DFT results

ScY2N3 [#164], (10-12) surface by band alignment in G0W0 (on r2SCAN's bands) -> IP (G0W0, most stable surface) 4.11 eV, G0W0 electron affinity of the most stable surface 3.05 eV
ScCuSi [P-62m] by DFT (r2SCAN) (remark: metallic, and in good metals electrons carry most of the heat) -> electronic thermal conductivity from the Wiedemann–Franz law at 300 K 25 W/m·K, ratio of bulk modulus to shear modulus 1.44, v_l 6.87 km/s, v_t 4.13 km/s, average sound velocity 4.56 km/s, Θ_D 546 K, minimum lattice thermal conductivity 1.4 W/m·K
Pt2Co2SiGe [P4mm], Ni substituting for Co, 12.5% Ni by DFT (PBEsol) -> density of states N(E) averaged over approximately E_F ± 0.4 eV 0.818 states/eV per atom, net magnetic moment of the simulation cell (spin only) 0.000 μ_B, maximum site-projected spin moment 0.000 μ_B
Zr4Hf2C3S3 [#15] by DFT (r2SCAN) -> bulk resistivity times mean free path along the axis where the product is largest 60.7 ×10⁻¹⁶ Ω m²
ScLa3Te4 [#65] by r2SCAN+rVV10 -> R at λ = 450 nm 16 %, R at λ = 550 nm 16 %, R at λ = 633 nm 24 %, R at λ = 650 nm 25 %
AuCd2HgO4 [#12] by hybrid DFT (HSE06) -> largest sphere-integrated O moment magnitude 0.29 μ_B, largest sphere-integrated Au moment magnitude 0.24 μ_B
TiFe2BaO6 [#8] by r2SCAN+U (remark: the magnetic order is undecided) -> net spin moment 0.38 μB per atom
AlFeMn2 [#99] by DFT (r2SCAN) -> C_abs/V of a small sphere in water (400–700 nm) 14 μm²/μm³, C_abs/V of a small sphere in water (700–1350 nm) 5.0 μm²/μm³
FeTlO2Br2 [#25] by r2SCAN+U+rVV10 -> effective hole mass for density of states calculations 4.8 m_e, effective density of states for holes at T = 300 K 2.6e+20 cm⁻³, spacing between the uppermost valence band and the next one of like spin 0.00 eV
CoPdO2 delafossite, (10-10) biaxial strain, ε_∥ = +1.6%, ε_⊥ = 0 by DFT (PBEsol) -> calculated energy gap 0.00 eV; vs experimental value: unstrained CoPdO2 (delafossite, R-3m): band gap = 0 eV (metallic, no gap)
C24H22CoN8O4S2 [#2] by r2SCAN+rVV10 -> V/N 10.2 Å³ per atom
CuZr4Mg [#123] by DFT (r2SCAN) -> modulus of the copper nuclear quadrupole coupling e²Qq/h 17.9 MHz, Cu NQR frequency ν_NQR (highest line) 8.96 MHz